Calculated properties

Calculations on quadruple perovskite calcium copper ruthenate (double counting: fixed, kelvin: 600) with PBEsol+DMFT at 600 K with a fixed double counting, paramagnetic yield a paramagnet's gap by DMFT of 0.0 eV, a mass enhancement by DMFT of 1.9, an electronic heat capacity coefficient γ by DMFT, per formula unit of 84.4 mJ/(mol K²), a paramagnet's largest lasting local moment along one axis by DMFT of 0.8 μB and a largest instantaneous local moment along one axis by DMFT of 1.71 μB. When CaCu3Ru4O12 (Im-3) is measured, the Sommerfeld coefficient is 92 mJ/(mol K²) (above 2 K, from the low-temperature heat capacity, on a polycrystal).